We ran DD-r2SCANH with spin-orbit coupling on SnGeO4 in I41md and found that its calculated band-gap energy is 4.18 eV.
When Sr2TaNbO6 in Fm-3m is calculated with HSE, the calculated band-gap energy is 0.00 eV.
We ran HISS on Pb2CaMoO6 in C2/m and found that its calculated band-gap energy is 2.72 eV.
We ran HSE on BaV2SiO8 in C2/m, #12 and found that its calculated band-gap energy is 4.58 eV.
We ran HSE on C8H12Br4 in P2_1/c, #14 and found that its calculated band-gap energy is 5.87 eV.
When Rb2AgCoCl6(10-10) in P-3m1, #164 (slab thickness = 5.9 Å) is calculated with WC, the calculated band-gap energy is 0.74 eV.
When Lu3U2O10 in C2/m is calculated with HSE, the calculated band-gap energy is 1.61 eV.
We ran r2SCAN+rVV10 on C10H14N8NiO2 in C2/m, #12 and found that its calculated band-gap energy is 3.01 eV.
In experiments on Pb5ZnGa6S15 (Ama2), the band gap is 2.32 eV (orthorhombic). We ran HSE on Pb5ZnGa6S15 in Ama2, #40 and found that its calculated band-gap energy is 3.10 eV.
We ran HSE on Li2CdSiO4 in Pmn2_1, #31 and found that its calculated band-gap energy is 4.58 eV.
When Ta2MoZn in P4/mmm, #123 is calculated with r²SCAN, the calculated band-gap energy is 0.00 eV.
When HgZnSeTe in C2 (P1 order with 50% unlike pairs) is calculated with HSE, the calculated band-gap energy is 0.83 eV.
When Mn3In4Cl10 in I4/mmm, #139 is calculated with HSE, the calculated band-gap energy is 4.01 eV.
In experiments on InTe (P63/mmc), the band gap is 1.8 eV (film, 2 layers, scanning tunnelling spectroscopy). When a 2D sheet of indium monotelluride in R-3m, #166 (layer number N = 1) is calculated with HSE06+D3, the calculated band-gap energy is 2.08 eV.
When Pd2VTe6 in C2/m, #12 is calculated with HSE, the calculated band-gap energy is 0.00 eV.
When HfNiSi in Pnma, #62 is calculated with HSE, the calculated band-gap energy is 0.00 eV.
When ZnNiGe2O6 in P2_1/c, #14 is calculated with HSE, the calculated band-gap energy is 3.77 eV.
When Nb6AgPd3 in Amm2 is calculated with r2SCAN-L, the calculated band-gap energy is 0.00 eV.
We ran HSE on Ca2GeS4 in P2_1/m, #11 (cell parameters taken from Sr2GeS4) and found that its calculated band-gap energy is 3.19 eV.
Experimentally, RbSb (P212121) has a band gap of 0.88 eV. When RbSb in P2_12_12_1, #19 (r2SCAN+rVV10 optimized structure) is calculated with LC-ωPBE, the calculated band-gap energy is 5.25 eV.
We ran HSE on TaMoSi in P-62m, #189 and found that its calculated band-gap energy is 0.00 eV.
We ran HISS on ordered CaSe0.25Te0.75 in R3m, #160 and found that its calculated band-gap energy is 3.77 eV.
When Ca2CoCuO4 in Immm (Immm order with 100% unlike pairs) is calculated with HSEsol, the calculated band-gap energy is 0.00 eV.
When YCoZnAl2 in I4mm, #107 is calculated with GGA-PBEsol, the calculated band-gap energy is 0.00 eV.